Simulation summary

| Formula | Symmetry | Functional | Remark | Result | expt. |
|---|---|---|---|---|---|
| Ba3SiO | Imma | WC | - | theoretical E_gap 0.00 eV | Ba3SiO (orthorhombic inverse perovskite, Pnma): band gap 0.62 eV (ceramic, 300 K, diffuse reflectance) |
| δ-NbN (100) on a ScNiSb (100) substrate | - | r²SCAN+rVV10 | this method failed a lab check: work of separation | work of separation 1.72 J m⁻² | - |